Simulation summary

rock-salt MnSe | DFT (r2SCAN) | heat of formation -0.90 eV atom⁻¹; vs measured: formation enthalpy -156.5 kJ/mol (powder, 298 K, Knudsen effusion at 1414-1628 K)
Ir$_5$Fe (Cmmm, orthorhombic) | DFT (r2SCAN) | heat of formation -0.06 eV atom⁻¹
Ge$_{28}$Se$_{38}$S$_{34}$ glass | r2SCAN+rVV10 (remark: a learned potential made the glass) | density 3.372 g/cm^3 | tensile modulus 13.429 GPa | average coordination number 2.557 | average bond distance 2.299 angstrom | energy of formation from the elements -0.197 eV atom⁻¹
WC-type MoP(10$\bar{1}$1) on tetragonal ZnGeP$_2$(110) | r2SCAN+rVV10 with HSE06 band edges (remark: this method failed a lab check: a barrier's change between two metals on one substrate) | electron barrier height 0.89 eV | hole barrier height 0.98 eV
In$_2$Ga$_6$As$_7$Sb (Cm, monoclinic) | DFT (r2SCAN) | average electron effective mass 0.03 m₀
Bi$_2$PdZr$_6$ (P$\bar{6}$2m, hexagonal) | DFT (r2SCAN) | mean Bader effective charge Q$_B$ of Zr 0.96 e | mean Bader effective charge Q$_B$ of Pd -2.35 e | mean Bader effective charge Q$_B$ of Bi -1.70 e
WSr$_2$O$_5$ (P2$_1$2$_1$2$_1$, orthorhombic) | r2SCAN+U | net magnetic moment μ 0.00 μB/atom
Ni6SbAs (P4/mmm) | DFT (r2SCAN) | width of the energy range where the principal components of Re ε differ in sign 0.00 eV | average interband ε₂ between 800 and 2500 nm 36